First-principles data

Crystal	Symmetry	Case	Functional	Remark	Volume [Å³/atom]	experiment
GaAl4SbAs4	Imm2	at 6 GPa	PBEsol	-	22.2	-
magnesium pyrosulfate (MgS2O7)	P-1	-	r2SCAN	-	13.5	-
Rb2TiBr4F2	I4/mmm	-	r2SCAN+rVV10	-	28.2	-
NaGdMgWO6	P21	-	r2SCAN	-	11.6	-
ThPuTe6	Amm2	-	r2SCAN+rVV10	-	31.2	-
La2NiCuGe2	P-6m2	-	r2SCAN	-	21.7	-
trimanganese silicide (Mn3Si)	Fm-3m	-	vdW-DF3-opt2	-	10.9	volume 11.67 Å³/atom (diffraction)
W2FeNi6	C2/m	-	r2SCAN	-	11.7	-
In2CuO4	P4/ncc	-	r2SCAN	not the ground state	12.0	In2CuO4 (I4/mmm): volume 13.51 Å³/atom (diffraction)
MnGa2Al6	P-62m	-	r2SCAN	-	15.4	-
MgHg3STe3	Amm2	-	HSE06	-	32.4	-
SrP2O6	P21/c	-	r2SCAN	-	13.9	volume 13.76 Å³/atom (diffraction)
LaLuNb2O8	I-4	-	r2SCAN	-	13.0	-
Sr2Ag2Ga	C2/c	-	PBEsol	-	25.6	-
Fe4PdPtB4	P4/m	spins ferromagnetic	PBEsol	-	9.4	-
SrCaBN2Cl	Pnma	-	r2SCAN	-	17.0	-